formula, source, Néel temperature [K]
"NdSi2Ru2 (I4/mmm, of the Nd moments, by heat capacity and resistivity, for Nd)", experimental, 23
CeGa6 (P4/nbm), experimental, 1.7